compound  symmetry  case  functional  remark  result  experimental value
BaRu2Ge2  Fddd  holes  r2SCAN+SOC  The undoped crystal's own electrons and holes change the coefficient by 10 μV/K or more up to 10²¹ per cm³ at 300 K, up to 10²¹ at 600 K and up to 10²¹ at 900 K, and the second set's often at heavier doping and lower temperature too. Those values hang on the overlap, and on giving electrons and holes the same relaxation time. HSE06 gives these bands no gap  Seebeck coefficient at 600 K (doping 1e+18 per cm³) 30 μV/K; Seebeck coefficient at 600 K (doping 1e+19 per cm³) 31 μV/K; Seebeck coefficient at 600 K (doping 1e+20 per cm³) 33 μV/K; Seebeck coefficient at 600 K (doping 1e+21 per cm³) 40 μV/K  -
La$_{3}$(TeO$_{6}$)(BO$_{3}$)  P6$_{3}$, no. 173  -  r²SCAN  -  electrons per atom (filled shells, La 5d) 1.1; band centre from the valence band top (filled shells, La 5d) -2.28 eV; electrons per atom (filled shells, La 4f) 0.2; band centre from the valence band top (filled shells, La 4f) -1.36 eV; electrons per atom (filled shells, B 2p) 1.0; band centre from the valence band top (filled shells, B 2p) -3.97 eV  -
Zr$_{2}$V$_{2}$FeCo  Amm2, no. 38  -  r²SCAN  -  mean Bader basin volume (Zr) 15.1 Å³; mean Bader basin volume (V) 14.7 Å³; mean Bader basin volume (Fe) 17.2 Å³; mean Bader basin volume (Co) 16.3 Å³  -
LaGe$_{2}$  Cmmm, no. 65  -  r²SCAN  -  permittivity at 633 nm (ε1) -1.5; permittivity at 633 nm (ε2) 14  -
C$_{16}$H$_{10}$N$_{4}$  P$\bar{1}$, no. 2  -  r2SCAN+rVV10 shifted to the HSE06 gap  -  refractive index at long wavelengths 2.06; electronic permittivity 4.23; refractive index at 589 nm 2.24; birefringence at long wavelengths 0.956; birefringence at 589 nm 1.250; onset of direct absorption at 1 per μm 2.55 eV  -
Mg$_{2}$VO$_{4}$  I4$_{1}$/amd, no. 141  neutral vacancy on the Mg sublattice (v$_{Mg}$), Mg-rich  r2SCAN+U  -  change of net moment -2 μB  -
Ba2UN3  Cmme  -  r²SCAN  -  field gradient Vzz (Ba) -12.4 ×10²¹ V/m²; field gradient's asymmetry (Ba) 0.91; quadrupole coupling size (Ba) 70.7 MHz; highest NQR line (Ba) 39.9 MHz  -
Na2HF  R-3m  -  r²SCAN  -  electrons per atom (filled shells, H 1s) 1.6; band centre from the valence band top (filled shells, H 1s) -0.70 eV; electrons per atom (filled shells, F 2p) 5.8; band centre from the valence band top (filled shells, F 2p) -3.76 eV  -
NaBC  P6$_{3}$/mmc, no. 194  +3% biaxial strain in the (0001) plane, other dimensions held  r2SCAN+D3(BJ)-ATM  -  static permittivity 11.3  -
TeSe  I4/mmm, no. 139  -  r2SCAN+rVV10  -  nearest neighbours (Te–Se) 2.91 Å  -
La$_{3}$Ni$_{4}$Al$_{7}$  C2/m, no. 12  -  r²SCAN  -  reflectance (450 nm) 52 %; reflectance (550 nm) 55 %; reflectance (633 nm) 60 %; reflectance (650 nm) 60 %  -
SnGeS$_{3}$  P2$_{1}$/c, no. 14  -  BEEF-vdW  -  theoretical band gap 1.83 eV  band gap = 2.23 eV